Simulation summary

According to r²SCAN + SOC, LiPrGe (P-62m) (remark: The undoped crystal's own electrons and holes change the coefficient by 10 μV/K or more up to 10²⁰ per cm³ at 300 K, up to 10²⁰ at 600 K and up to 10²¹ at 900 K, and the second set's often at heavier doping and lower temperature too. Those values, of which some even have their sign reversed, hang on the overlap, and on giving electrons and holes the same relaxation time. r2SCAN can close a real gap. In the DFT code and without spin-orbit coupling, HSE06 gives these bands no gap) has a thermoelectric power of the undoped crystal at 300 K of -45 uV/K, a thermoelectric power of the undoped crystal at 600 K of -39 uV/K and a thermoelectric power of the undoped crystal at 900 K of -28 uV/K. According to r²SCAN, Zn₆BaGe₂ (P4/mmm) has a Ba 5p PDOS per atom integrated over occupied states of 6.0, an occupied Ba 5p band center relative to the Fermi level of -13.82 eV, a Zn 3d PDOS per atom integrated over occupied states of 10, an occupied Zn 3d band center relative to the Fermi level of -7.98 eV, a Ge 4s PDOS per atom integrated over occupied states of 1.8 and an occupied Ge 4s band center relative to the Fermi level of -8.55 eV. According to GGA-PBEsol, RhCoBaP₂ (I4̄m2) has a minimum optical phonon frequency ω_min at the Γ point (imaginary modes negative) of 92.46 cm^-1. According to LAK, Mn2FeNi (Pmm2) has an average DOS within approximately ±0.2 eV of the Fermi level of 1.073 states/eV per atom and an average Fermi velocity of 2.219 10⁵ m/s. According to MS1, Sn₂IrU (Immm) has an average DOS within approximately ±0.4 eV of the Fermi level of 0.836 states/eV per atom, a degree of spin polarisation around E_F of 56.35 % and a highest spin moment of any atom of 2.538 Bohr magnetons. At the r²SCAN shifted to the HSE06 gap level, PtRbCsF₆ (P3̄1c) shows a direct optical absorption onset E_onset at 1 μm⁻¹ of 5.16 eV, a theoretical excess of the optical onset over the energy gap of 0.08 eV, a direct optical absorption onset E_onset at 10 μm⁻¹ of 7.60 eV, an absorption coefficient at 589 nm from direct transitions of 0.00 per μm and an ideal solar cell efficiency η (thickness L = 0.5 μm, direct absorption) of 0.0 %. At the r²SCAN+rVV10 with HSE06 band edges level, a N(Te) center in CdCu₂GeTe₂Se₂ (Fmm2) (in the growth that favours it most) shows a ΔH_f (E_F = E_VBM + E_g/2) of 2.54 eV. At the PBEsol + SOC level, α-WB (I41/amd) shows a resistivity temperature coefficient α at 300 K of 0.40 % per K, an electrical resistivity at 77 K of 2.2 μΩ cm, a ρ_wire (8 nm, 300 K, best of three axes) of 27 μΩ cm, a current-weighted MFP at 300 K of 7.1 nm, a τ_Drude (300 K) of 9.3 fs and an electronic heat conductivity λ_e at 300 K by the Wiedemann–Franz–Lorenz law of 44 W/mK. According to r²SCAN, Ni₃Ta₈C (P422) has a minimum optical phonon frequency ω_min at the Γ point (imaginary modes negative) of -208.0 cm^-1. At the r²SCAN+rVV10 level, Zn₂TlNaBr₆ (C2/c) shows a formation energy per atom of -1.12 eV atom⁻¹. At the SevenNet-l3i5+D3(BJ) (machine-learned potential) level, an atomically thin sheet of ordered GaSe₀.₅S₀.₅ (R3m) (3 layers) shows a cleaving energy of 0.31 J m-2. According to r²SCAN, against HSE06's band edges, a Nᵢ center in ordered BeSiAs₀.₅P₁.₅ (C2) has a donor transition level below the conduction band minimum of 1.16 eV, an acceptor transition level relative to the valence band maximum of 1.37 eV and a min(E_T − E_V, E_C − E_T) for the deepest defect level of 0.52 eV. According to r²SCAN, a neutral v(Ba) center in Au₂SrBa₄O₈ (I4/mmm) (60-atom cell, from the pure elements) has a formation enthalpy of 5.69 eV. At the r²SCAN+U level, the (110) surface plane of Al₂NiO₄ (P4₁22) (outermost layer Al, subsurface 2 O) shows a filled surface-state level above E_v of 0.18 eV, an E_CBM − E_SS (lowest unoccupied surface state) of 1.07 eV and an isotropic surface stress f (tensile positive) of 1.4 N/m. According to r²SCAN, AlTiAu₂ (Fm3̄m) has an Au 5d PDOS per atom integrated over occupied states of 9.6, an occupied Au 5d band center relative to the Fermi level of -5.74 eV, a Ti 3d PDOS per atom integrated over occupied states of 2.9, an occupied Ti 3d band center relative to the Fermi level of -2.38 eV, an Al 3p PDOS per atom integrated over occupied states of 2.7 and an occupied Al 3p band center relative to the Fermi level of -4.17 eV. At the LDA (VWN) level, Sr₂SeH₂ (I4/mmm) shows an electron effective mass of 0.38 m0. According to r²SCAN, CrB₂ (R3̄m) has a slope of ln(magnetic moment) vs. ln(volume) of 16.3 and a bulk modulus −V(∂P/∂V) of 278 GPa. In the lab, CrB2 (P6/mmm) shows a bulk modulus of 230 GPa (powder, high-pressure X-ray diffraction). At the r²SCAN level, AmSr₂K₃O₆ (C2/m) shows a V/N of 17.4 Å³ per atom. According to HSE, BeSr₂Sb₂ (Pnma) has a theoretical band gap of 0.37 eV. According to GGA-PBEsol, TaScN₂O (Ima2) has a formation energy per atom of -1.93 eV atom⁻¹. At the r²SCAN+rVV10 level, C₂H₃Cl₃ (Pnma) shows a rigidity modulus of 5.5 GPa, a tensile modulus of 13.8 GPa, a Poisson's ratio σ of 0.24, a ρ of 1.79 g/cm^3, a bulk modulus −V(∂P/∂V) of 8.8 GPa and a universal anisotropy of 0.60. At the r²SCAN level, Zr5Pt (P4/mmm) shows a mean Bader basin volume V_Bader of Zr of 20.7 Å^3 and a mean Bader basin volume V_Bader of Pt of 25.1 Å^3. According to HSE, a Hᵢ center in ordered In₀.₂Al₀.₈Sb (Imm2) has an ε(-/+) − E_v of 0.58 eV and an E_c − ε(-/+) of 1.03 eV. At the r²SCAN level, NiSc₃C₄ (Immm) shows a V/N of 11.1 Å³ per atom.